First-principles data

When AcGe3 (space group R-3m) is calculated with r²SCAN, the cell volume per atom is 23.7 Å^3/atom. When IrRh4 (space group I4/m) is calculated with BLYP, the cell volume per atom is 14.9 Å^3/atom. We ran LDA on ScSeF (space group P63/mmc) and found that its cell volume per atom is 14.9 Å^3/atom. We ran r²SCAN on Au3InSn3 (space group R-3) and found that its cell volume per atom is 25.0 Å^3/atom. When K3MgCdBiO6 (space group C2) is calculated with PET-OMat-S (machine-learned potential), the cell volume per atom is 15.1 Å^3/atom. We ran CHGNet 0.3.0+D3(BJ) (machine-learned potential) on Y2Ge2O7 (space group C2/m) (+1% biaxial strain in the (001) plane) and found that its cell volume per atom is 14.4 Å^3/atom. Experiment gives unstrained Y2Ge2O7 (P43212) a volume of 13.01 Å³/atom (295 K, diffraction). We ran r²SCAN on HfNb2Pd15Si3 (space group Cmmm) and found that its cell volume per atom is 15.4 Å^3/atom. When epsilon-MoO3 is calculated with r2SCAN+rVV10, the cell volume per atom is 12.3 Å^3/atom. Experimentally, MoO3 (Pnma) has a volume of 12.69 Å³/atom (diffraction). When Zr3PdNi3As4 (space group Pm) is calculated with r²SCAN, the cell volume per atom is 16.6 Å^3/atom. When Sc4SeTe2 (space group R-3m) (-1% biaxial strain in the (11-20) plane) is calculated with GGA-PBEsol, the cell volume per atom is 23.2 Å^3/atom. When Cs2CaPuBr6 (space group Fm-3m) is calculated with r2SCAN+U, the cell volume per atom is 39.6 Å^3/atom. We ran PET-OMAD-S (machine-learned potential) on Sc2HfZrN4 (space group P4/mmm) (2 + 2 superlattice) and found that its cell volume per atom is 11.3 Å^3/atom. When ScWRu2 (space group Fm-3m) is calculated with GGA-PBEsol, the cell volume per atom is 15.1 Å^3/atom. We ran r²SCAN on Bi2CdRhO6 (space group R3) and found that its cell volume per atom is 13.7 Å^3/atom. We ran r²SCAN on orthorhombic Sb2Se3 (space group Pnma) and found that its cell volume per atom is 29.3 Å^3/atom. When it is measured, the volume is 26.92 Å³/atom (diffraction). We ran GGA-PBEsol on TeSeO4 (space group Ima2) (-4.5% biaxial strain in the (100) plane) and found that its cell volume per atom is 14.1 Å^3/atom. In experiments on unstrained TeSeO4 (P1), the volume is 15.14 Å³/atom (diffraction). When chalcopyrite CdSiAs2 (space group I-42d) (-0.75% biaxial strain in the (100) plane) is calculated with r²SCAN, the cell volume per atom is 23.8 Å^3/atom. We ran r2SCAN+SOC on Pt3Rh (space group Pm-3m) and found that its cell volume per atom is 14.9 Å^3/atom. We ran r²SCAN on CaMnPH (space group P4/nmm) and found that its cell volume per atom is 15.8 Å^3/atom. We ran r²SCAN on Ti4AlSi7 (space group I-4m2) and found that its cell volume per atom is 14.3 Å^3/atom. We ran r²SCAN on FePdPt6 (space group Fm-3m) and found that its cell volume per atom is 14.9 Å^3/atom. We ran MACE-MPA-0 (machine-learned potential) on Co3Pt2Si5 (space group C2/m) and found that its cell volume per atom is 12.7 Å^3/atom. When Cd11Ti(CN2)12 (space group C2/m) is calculated with B3LYP, the cell volume per atom is 13.6 Å^3/atom. When AlNbO3 (space group P-6m2) is calculated with r2SCAN+rVV10, the cell volume per atom is 10.1 Å^3/atom.